NiRhB (C2/m)
functional: r2SCAN meta-GGA
bulk modulus: 258 GPa

ZrS (F-43m)
functional: MS0
volume: 23.7 Å³/atom
experimental value: ZrS (P4/nmm): volume 19.88 Å³/atom (diffraction)

cristobalite-type BO₄P, B monovacancy
functional: r2SCAN with HSE06 band edges
remark: further charges may be stable
emission width at 300 K (electron capture at charge -2): 0.97 eV

GaAl2 (Pnma)
functional: r2SCAN meta-GGA
volume: 16.3 Å³/atom

TiVZn₄ (No. 123)
functional: WC
density of states within about 0.2 eV of the Fermi level: 0.574 states/eV per atom

MnNi3Ge2 (P21/m)
functional: r2SCAN meta-GGA
energy of formation: -0.27 eV/atom

Ge₃Pt₂ (No. 11)
functional: r2SCAN meta-GGA
mean Bader basin volume (Pt): 21.1 Å³
mean Bader basin volume (Ge): 16.3 Å³

PRh₅Ti (No. 123)
functional: r2SCAN meta-GGA
wavelength (dip in reflectance): 600 nm
reflectance (dip in reflectance): 53 %

HfO₄Zr (No. 7), Y–La complex (Y_Hf–La_Zr), ordered alloy structure
functional: HSE06 hybrid DFT
binding energy (positive if they attract) (Fermi level at mid-gap): -0.10 eV
binding energy (positive if they attract) (Fermi level at the conduction band's bottom): -0.10 eV
binding energy (positive if they attract) (between neutral defects): 0.71 eV

beta-Sb₂Te₃
functional: r2SCAN+rVV10
plasma frequency: 5.83 eV
rms Fermi velocity: 13.3 ×10⁵ m/s
resistivity times mean free path: 20.1 ×10⁻¹⁶ Ω m²
lowest plasma frequency: 1.20 eV
highest plasma frequency: 9.91 eV
resistivity times mean free path along best axis: 7.04 ×10⁻¹⁶ Ω m²

La2In (P-6m2)
functional: r2SCAN meta-GGA
shear modulus: 19.2 GPa
Young's modulus: 49.8 GPa
Poisson ratio: 0.30
density: 6.53 g/cm³
hydrostatic bulk modulus: 41.0 GPa
universal anisotropy index: 0.41

Cr₂VW (No. 225)
functional: r2SCAN meta-GGA
reflectance (450 nm): 57 %
reflectance (550 nm): 60 %
reflectance (633 nm): 57 %
reflectance (650 nm): 57 %